Calculated properties

With HSE06, we obtain for Ca3Mg2Sb4 in C2/m, no. 12 a calculated E_gap with SO coupling of 0.00 eV. Calculations on C2Cl6Zn in P21/c, no. 14 (external pressure of 2 GPa) with rVV10 yield a mean atomic volume of 21.4 Å3/atom. With r2SCAN+rVV10 with HSE06 band edges, we obtain for CoSi(100) [P213]/ZnSe(110) [F-43m] (remark: this method failed a lab check: a barrier's change between two metals on one substrate) an n-SBH of 1.06 eV and a p-SBH of 1.29 eV. With r2SCAN+rVV10, we obtain for Fe2TeSe in P4mm, no. 99 a maximum spin moment within an atomic sphere of 3.08 Bohr magnetons and an E(best non-AM order) − E(best AM order) of -194 meV per magnetic atom. With r2SCAN-L, we obtain for a neutral C vacancy in Nb4AuSiC2 in P-6m2 (32-atom cell) a DOS within ~0.4 eV of EF of 0.549 states/eV per atom. Calculations on MgPd2Si2 in Fmmm with r2SCAN yield an unscreened Drude plasma frequency ħω_p of 5.22 eV, a minimum unscreened plasma energy over polarizations of 4.47 eV, a lowest plasmon energy of 17.52 eV, a plasmonic quality factor −ε1/ε2 at 633 nm of 0.32, an αs (opaque sample) of 37 % and a visible light transmittance of a 10 nm film of 23 %. With HSE06+BSE, we obtain for magnesium hexafluorotitanate in P-31c, no. 163 a median photon energy of the optical transitions of 9.336 eV. With r2SCAN, we obtain for Ni14GaAl in P4/mmm a C11 of 367 GPa, a C12 of 89.9 GPa, a C13 of 169 GPa, a C33 of 289 GPa, a C44 of 136 GPa and a C66 of 61.0 GPa. Calculations on conduction-band electrons in CaBe2P2 in P-3m1, no. 164 with HSE06 + SOC yield a highest power factor normalised by the relaxation time at room temperature of 32 ×10¹⁰ W/(m K² s), a highest power factor normalised by the relaxation time at 600 K of 69 ×10¹⁰ W/(m K² s) and a highest power factor normalised by the relaxation time at 900 K of 100 ×10¹⁰ W/(m K² s). With r2SCAN + SOC, we obtain for CoNiPdPt in I-4m2, no. 119 a magnetic polarization J (spin only) of 0.85 T. With r2SCAN+rVV10 with HSE06 band edges, we obtain for substitutional F on the Te site in Bi3SbTe6 in R-3m, no. 166 (Wyckoff site 3a, x = 0, y = 0, z = 0) a transition level (+/−) above Ev of 0.56 eV and a transition level (+/−) below Ec of 0.15 eV. Calculations on zinc-blende gallium nitride in F-43m, no. 216 (under biaxial strain of -1.6% in the (001) plane) with GFN1-xTB (tight binding) yield a mean atomic volume of 12.7 Å3/atom. Experiment gives unstrained GaN (P63mc) a volume of 11.52 Å³/atom (diffraction).